Task: estimate the r²SCAN+U result for MgFeF5 in C2/c.
Answer: stiffness coefficient c11 197 GPa, stiffness coefficient c12 24.7 GPa, stiffness coefficient c13 59.2 GPa, stiffness coefficient c22 168 GPa, stiffness coefficient c23 51.7 GPa and stiffness coefficient c33 132 GPa

Task: estimate the r2SCAN meta-GGA result for La2Ni4AgSb3 in No. 115.
Answer: reflectance dip wavelength 400 nm and reflectivity at the dip wavelength 34 %

Q: What does r2SCAN meta-GGA give for BaSb2B4O12 in No. 15?
A: The mean vibrational wavenumber of the Ba sublattice is 80 1/cm, the mean vibrational wavenumber of the Sb sublattice is 249 1/cm, the mean vibrational wavenumber of the B sublattice is 904 1/cm and the mean vibrational wavenumber of the O sublattice is 523 1/cm.

Q: What does r²SCAN with spin–orbit coupling give for holes in TlLuTe2 in R-3m (remark: The undoped crystal's own electrons and holes change the coefficient by 10 μV/K or more up to 10¹⁸ per cm³ at 900 K, and the second set's often at heavier doping and lower temperature too. Those values hang on the gap, and on giving electrons and holes the same relaxation time. r2SCAN usually makes a gap too narrow. HSE06 gives these bands a gap of 0.79 eV)?
A: The Seebeck coefficient at room temperature and a carrier concentration of 1e+18 cm⁻³ is 286 uV/K, the Seebeck coefficient at room temperature and a carrier concentration of 1e+19 cm⁻³ is 116 uV/K and the Seebeck coefficient at room temperature and a carrier concentration of 1e+20 cm⁻³ is 33 uV/K.

Q: What does r2SCAN meta-GGA give for rubidium niobate in No. 8?
A: The net magnetic moment μ is 0.00 μ_B/atom.

Q: What does r²SCAN+rVV10 shifted to the HSE06 gap give for PtSe2Cl2 in No. 12?
A: The calculated absorption threshold measured from the band-gap energy is 0.21 eV, the lowest photon energy with direct absorption coefficient α_dir ≥ 10 μm⁻¹ is 1.86 eV and the ideal solar conversion efficiency of a 0.5 micron thick PV cell without phonon-assisted absorption is 24.1 %.

Task: estimate the r2SCAN meta-GGA result for Hf2Ti3P2 in No. 12.
Answer: ⟨V_Bader⟩(Hf) 17.2 Å^3, ⟨V_Bader⟩(Ti) 13.0 Å^3 and ⟨V_Bader⟩(P) 21.1 Å^3

Q: What does SCAN give for FeCoNiPt in No. 6 ((2,2) superlattice)?
A: The DOS near EF (about ±0.4 eV) is 0.583 states/eV per atom, the near-EF spin polarization is -46.01 % and the maximum site-projected spin moment is 3.222 Bohr magnetons.

Task: estimate the r²SCAN+rVV10 result for La4GaSbN in Cmcm.
Answer: L* 70, a* (CIELAB colour) 0.00, colour coordinate b* 4 and C*ab 4

Q: What does r2SCAN meta-GGA give for Zr4InSi in P4/mcc?
A: The E_f is -0.53 eV per atom.

Q: What does r²SCAN+rVV10 with HSE06 band edges give for N_S in chalcostibite copper antimony disulfide (Wyckoff position 4c at (0.12, 0.25, 0.32), growth conditions giving the defect its lowest formation energy) (remark: further charges may be stable)?
A: The defect formation energy at mid-gap is 2.16 eV.

Task: estimate the rVV10 result for ordered Zn0.5Cd0.5CN2 in No. 164 ((3,3) superlattice).
Answer: E_f -0.03 eV per atom

Q: What does MEAM (force field) give for CrCo8 in I4/mmm (+1.6% uniaxial strain along [100])?
A: The cell volume per atom is 11.1 Å³/atom.

Task: estimate the r2SCAN meta-GGA result for Rh4Si3P in No. 6.
Answer: electric field gradient Vzz at P -4.46 ×10²¹ V/m² and ηQ(P) 0.30

Task: estimate the r2SCAN meta-GGA result for CePd2In4 in No. 62.
Answer: E_f -0.66 eV per atom

Q: What does r²SCAN+D3 give for L21 Pd2ZrAl?
A: The a is 6.389 Å.
Experiment gives Pd2ZrAl (Fm-3m) a = 6.394 Å (polycrystal, powder X-ray diffraction).